| formula | space group | case | measured | functional | remark | result |
|---|---|---|---|---|---|---|
| Ag2Cu | P4/nmm | (110) surface, 8.0 Å film | - | LDA | doubtful: it includes the strain energy of another functional's geometry | surface energy 1.39 J/m2 |
| Au2SrTe2 | P-3m1, #164 | - | - | HSE06 | - | theoretical band gap with spin-orbit coupling 0.00 eV |
| LaInAlGe2 | P3m1 | - | - | r2SCAN | - | lowest optical phonon at the zone centre (negative if imaginary) 79.56 cm⁻¹ |
| (20-3) Hf5N5O2 surface | C2/m, #12 | - | - | r2SCAN | - | work function 4.09 eV |
| barium cerium oxide | Pnma, #62 | - | formation enthalpy -1690 kJ/mol (298.15 K, solution calorimetry in HCl + KI) | r2SCAN | - | energy of formation -3.43 eV/atom |
| Bi5In2O12 | C2/m, #12 | - | - | r2SCAN | - | bulk modulus 114 GPa |
| SrAuScTe3 | Cmcm | - | - | r²SCAN+rVV10 | - | electrons per atom (filled shells, Au 5d) 9.8; band centre from the valence band top (filled shells, Au 5d) -4.71 eV; electrons per atom (filled shells, Sc 3d) 1.7; band centre from the valence band top (filled shells, Sc 3d) -2.74 eV; electrons per atom (filled shells, Te 5s) 1.8; band centre from the valence band top (filled shells, Te 5s) -11.60 eV |
| alpha-Al2O3 | R-3c | F on O's site next to Ge on Al's site | - | HSE06 | some electrons of F_O–Ge_Al(-4) may be the host's own; some electrons of Ge_Al(-3) may be the host's own | binding energy (positive if they attract) (F_O(-1) + Ge_Al(-3) → F_O–Ge_Al(-4)) 2.51 eV |